Calculated properties

Cu(NH₃)₂CO₃ (P2₁/c, #14) by HSE06 -> sizes of the largest moments within atomic spheres (Cu) 0.71 μB
Fe₈Sn (I4/mmm, #139) by r²SCAN -> interband ε2 (3 eV) 14, interband ε2 (5 eV) 6.5
D022 NbPd₃ (I4/mmm, #139) by GGA-PBEsol -> volume 15.0 Å³ per atom [experimental value: volume 15.01 Å³/atom (diffraction)]
CeAu₃Al₇ (R3̄c, #167) by r²SCAN -> wavelength (dip in reflectance) 420 nm, reflectance (dip in reflectance) 54 %